DFT results

Task: estimate the r²SCAN result for MgHf4Rh5 (P4/mmm).
Answer: plasma frequency 4.75 eV, vF,rms 5.00 ×10⁵ m/s, ρ0λ product 11.3 ×10⁻¹⁶ Ω m², minimum plasma energy ħω_p 2.02 eV, largest principal value of ωp 5.64 eV and resistivity–mean free path product along the best axis 8.10 ×10⁻¹⁶ Ω m²

Q: What does r²SCAN give for La3Ge4 (Cmcm)?
A: The 400–700 nm absorption cross section per volume of a sphere in water in the small-particle limit is 13 μm²/μm³ and the 700–1350 nm absorption cross section per volume of a sphere in water in the small-particle limit is 3.9 μm²/μm³.

Q: What does r²SCAN give for Y3ScO6 (R-3) (-2% uniaxial strain along [11-20])?
A: The lowest ω_opt(Γ) (< 0 if imaginary) is 107.4 cm^-1, the orientationally averaged electronic relative permittivity εr,∞ is 3.859 and the directionally averaged long-wavelength refractive index is 1.964.

Q: What does r2SCAN+rVV10 give for cubic BaZrO3(110) on an orthorhombic P2O5(100) substrate?
A: The work of separation is 1.26 J m⁻², the shortest distance across the interface is 1.50 angstrom and the interface dipole is -1.50 eV.

Q: What does HSE06+D3(BJ) give for Ga6Se5S (P3m1)?
A: The lowest ω_opt(Γ) (< 0 if imaginary) is 19.38 cm^-1.

Task: estimate the r²SCAN result for Nb3MoRu2 (P4/mmm) (+1.5% [001] uniaxial strain).
Answer: lattice parameter a 3.174 angstrom, lattice constant c 9.648 angstrom, mass per unit volume 9.854 g/cm³, mean NN distance 2.737 angstrom, minimum distance from Mo to its nearest neighbors 2.740 angstrom and longest Mo bond length in the first coordination shell 2.740 angstrom

Task: estimate the r2SCAN with HSE06 band edges result for Ge substituting for P in marcasite-type ruthenium diphosphide (Pnnm) (at the chemical potential limit most favorable to the defect).
Answer: defect formation energy at the valence band maximum (q = -1) 1.38 eV

Q: What does r2SCAN+rVV10 shifted to the HSE06 gap give for C26H20CoN10S2 (C2/m)?
A: The long-wavelength limit of the optical refractive index n∞ is 1.77, the ion-clamped dielectric constant is 3.14, the real part of the complex refractive index at 589 nm is 1.80, the double refraction at long wavelengths is 0.274, the birefringence value (Δn) at λ = 589 nm is 0.295 and the Abbe number Vd is 33.

Q: What does r2SCAN+U shifted to the HSE06 gap give for Ag5Ni2F12 (C2/m)?
A: The real part of the refractive index for E ∥ b at 589 nm is 2.31, the RI at 589 nm (22° from the c axis) is 1.49 and the refractive index at 589 nm in a direction 37° from the a axis is 1.67.

Q: What does r²SCAN give for the A15 Nb3Te (110) surface?
A: The vacuum work function is 3.91 eV.

Q: What does r²SCAN give for CrThN2 (P4/mmm)?
A: The size of the spin moment per chromium atom with spin-orbit interaction included is 2.09 μB.

Q: What does r²SCAN give for Na2ScInSe4 (P2/m)?
A: The r2SCAN Eg w/o SOC is 1.09 eV.

Task: estimate the r²SCAN result for CaYGa3 (Cmcm).
Answer: calcium electric field gradient (Vzz) 0.41 ×10²¹ V/m², Ca-site field-gradient asymmetry parameter 0.43, size of the Ca NMR quadrupolar coupling CQ 0.400 MHz, frequency of the uppermost Ca NQR line 0.084 MHz, yttrium electric field gradient (Vzz) 1.56 ×10²¹ V/m² and Y-site field-gradient asymmetry parameter 0.16

Q: What does HSE give for SrGa2(SeO3)4 (P-1)?
A: The calculated min. direct gap is 5.73 eV and the calculated band-gap energy (incl. SOC) is 5.69 eV.

Q: What does r2SCAN+rVV10 with HSE06 band edges give for a vacancy on the Te sublattice in Cu2Al2Te3S (C2) (Wyckoff position 2a (0, 0.73, 0)) (remark: further charges may be stable)?
A: The unpaired electron number in the q = +2 state is 0.00, the unpaired electron number in the q = 0 state is 0.00, the unpaired electron number in the q = -1 state is 1 and the unpaired electron number in the q = -2 state is 0.00.

Q: What does r2SCAN+rVV10 give for NaSr2LaSe4 (P2/m)?
A: The me* along [101] is 0.35 m_0, the electron effective mass along b is 0.35 m_0 and the me* along [10−1] is 3.6 m_0.

In the lab, FeGe(OH)6 (tetragonal stottite, P42/n) shows a bulk modulus of 78.4 GPa (single crystal, 300 K, high-pressure single-crystal X-ray diffraction).
Task: estimate the PET-OMat, Reuss's bound at 300 K, on a structure that the potential relaxed and DFT didn't result for FeGe(OH)6 (P1).
Answer: incompressibility 69 GPa

Task: estimate the r2SCAN with HSE06 band edges result for YSe on a Si(110) substrate (remark: this method failed its lab check).
Answer: electron Schottky barrier 0.85 eV and hole Schottky barrier 0.27 eV

Q: What does HSE06 + spin-orbit coupling give for SrGeSe2 (Pmc2_1)?
A: The a-axis electrical conductivity per relaxation time σ/τ of the undoped material at 600 K is 0.00015 ×10¹⁸ per Ω m s, the a-axis electrical conductivity per relaxation time σ/τ of the undoped material at 900 K is 0.010 ×10¹⁸ per Ω m s, the intrinsic electrical conductivity in the b direction divided by the relaxation time at 600 K is 0.00013 ×10¹⁸ per Ω m s, the intrinsic electrical conductivity in the b direction divided by the relaxation time at 900 K is 0.0083 ×10¹⁸ per Ω m s, the σc/τ (undoped, 600 K) is 7.9e-05 ×10¹⁸ per Ω m s and the σc/τ (undoped, 900 K) is 0.0047 ×10¹⁸ per Ω m s.

Task: estimate the HSE result for K3TeO4F (P-43m).
Answer: calculated min. direct gap 5.08 eV, calculated band-gap energy (incl. SOC) 5.07 eV and calculated lowest direct bandgap including spin-orbit interaction 5.07 eV

Task: estimate the r2SCAN+rVV10 result for Ge2S4F (C2/c).
Answer: formation energy -0.72 eV atom⁻¹

Task: estimate the r2SCAN+rVV10 result for InSbTe2 (P21/m).
Answer: electronic density of states at the Fermi level N(EF) 0.14 per eV per atom

Q: What does r²SCAN give for CeCuAsH (P-3m1)?
A: The average Bader charge of Ce is 1.66 e, the average Bader charge of Cu is -0.01 e, the average Bader charge of As is -1.13 e and the average Bader charge of H is -0.52 e.

Q: What does WC give for cubic CaFeO3 (Pm-3m) (on the lattice of SrFeO3)?
A: The magnetization M is 0.71 μB/atom.

Q: What does r2SCAN+rVV10 give for the C7H7NO5U (01-1) surface (P-1) (H (out of CH) termination above H, C, a half-occupied layer of C, H, C, O, C (out of CH) and HN)?
A: The out-of-plane displacement of outer hydrogen atoms (positive away from the slab centre) is 0.14 angstrom.

Q: What does r²SCAN give for CeRhAl (Pnma)?
A: The volume magnetization μ0M is 0.14 T and the spin polarization ratio at the Fermi level is 37 %.

Task: estimate the r2SCAN+rVV10 result for WTe2 (R3m).
Answer: lowest ω_opt(Γ) (< 0 if imaginary) 124.6 cm^-1

Task: estimate the SOGGA result for L12 TiCo3 (Pm-3m) (ε_biax = +1.5% in the (001) plane, all other strains zero).
Answer: lowest ω_opt(Γ) (< 0 if imaginary) 181.3 cm^-1

Task: estimate the r2SCAN+rVV10 result for BiPdTe (Pmn2_1).
Answer: formation energy -0.34 eV atom⁻¹

Task: estimate the r2SCAN+rVV10 result for La2OCl3 (C2/m).
Answer: number of interstitial electrons per formula unit 0.11

Q: What does r²SCAN give for amorphous Ge31Se25Sb23Te21 (remark: a learned potential made the glass)?
A: The static relative permittivity is 32.935.

Task: estimate the r2SCAN+U result for Na3Cu(CO3)(PO4) (P2_1/m).
Answer: calculated energy band gap 2.39 eV